First-principles data

Within r2SCAN+rVV10, (H3O)Nd(SO4)2 (P2_1/c, monoclinic) is found to have an in-plane m_e* of 3.7 m_e, an electron DOS effective mass of 6.5 m_e, a conduction band effective density of states N_c at 300 K of 4.1e+20 cm^-3, a ΔE to next CB of 0.00 eV, a hole effective mass of 16 m_e and an effective mass of holes within the layers of 11 m_e.

Ca2Au7Sn (P-4m2, tetragonal) was studied in r2SCAN, where its heat of formation equals -0.48 eV per atom.

AgMnTiS4 (Imma, orthorhombic) was studied in PBEsol, where its bulk modulus B equals 78 GPa.

Within r2SCAN+U, CaTaWO6 (P4_2nm, tetragonal) is found to have an EFG tensor eigenvalue V_zz for Ca of -4.22 ×10²¹ V/m², a η of the EFG at Ca of 0.42, a Ca quadrupolar coupling constant C_Q (absolute value) of 4.16 MHz, a highest Ca NQR frequency of 0.876 MHz, an EFG tensor eigenvalue V_zz for Ta of -26.9 ×10²¹ V/m² and a η of the EFG at Ta of 0.70.

Within r2SCAN, Ti2Au6In (C2/m, monoclinic) is found to have a partial DOS of Ti 3d states at E_F per eV and Ti atom of 1.05, a partial DOS of Au 5d states at E_F per eV and Au atom of 0.061, a partial DOS of In 5s states at E_F per eV and In atom of 0.038 and a partial DOS of In 5p states at E_F per eV and In atom of 0.13.

Within HSE06, on the structure from r2SCAN, Gd4W4SiO20 (I4_1/a, tetragonal) is found to have an ion-clamped dielectric constant of 3.80.

Zr8Cu2AsP (P4/m) (2 + 2 superlattice) was studied in r2SCAN, where its N(E) within ~0.4 eV of E_F equals 0.832 states/eV per atom.

Conduction-band electrons in Sr4RhTaO8 (Cmmm, orthorhombic) was studied in r2SCAN + SOC, where its thermopower at 900 K for a doping level of 1e+18 cm⁻³ equals -616 μV/K, its thermopower at 900 K for a doping level of 1e+19 cm⁻³ equals -418 μV/K, its thermopower at 900 K for a doping level of 1e+20 cm⁻³ equals -223 μV/K and its thermopower at 900 K for a doping level of 1e+21 cm⁻³ equals -91 μV/K.

melt-quenched amorphous tantalum titanium silicon lanthanum oxide (Ta0.44Ti0.3Si0.21La0.05O2.195) was studied in r2SCAN with HSE06's shift (remark: a learned potential made the glass), where its calculated optical band gap E_g from the Tauc plot equals 4.465 eV and its refractive index at a wavelength of 633 nm equals 2.052.

Within PBEsol+D3(BJ)-ATM, Na2SnS2Te (Imm2, orthorhombic) is found to have a heat of formation of -0.73 eV per atom.

Within r2SCAN, the (11-23) surface of NbMo6 (R-3m) is found to have a vacuum work function of 4.01 eV.

Within PBEsol, rutile IrO2 (applied [100]–[001] shear of +1.12%) (remark: without LO-TO splitting) is found to have a top zone-centre optical mode of 750 cm^-1. Experimentally, unstrained IrO2 (rutile, P42/mnm) has a highest zone-centre phonon of 752 cm⁻¹ (Raman scattering).